Calculated properties

Task: estimate the HSE06 result for Ag2Mo2O7 (P-1).
Answer: theoretical bandgap energy 3.44 eV
Measurements on it find a band gap of 2.63 eV (diffuse reflectance).

Task: estimate the r2SCAN result for AgRa2ReS2O4 (I4/mmm).
Answer: V/N 20.0 Å³ per atom

Task: estimate the r2SCAN shifted to the HSE06 gap result for Cd2BeO3 (Cmc2_1).
Answer: theoretical E_onset − Eg 0.29 eV, photon energy at which the direct absorption coefficient reaches 10 μm⁻¹ 3.21 eV, linear absorption coefficient (direct transitions, 589 nm) 0.00 per μm and ideal PCE at 0.5 μm absorber thickness (direct transitions only) 11.8 %

Q: What does r2SCAN+rVV10 give for Co2TaTe3 (P21/m)?
A: The Te 5p electron count per atom (filled states) is 4.3 and the tellurium 5p band centre (filled states only, Fermi level at zero) is -3.62 eV.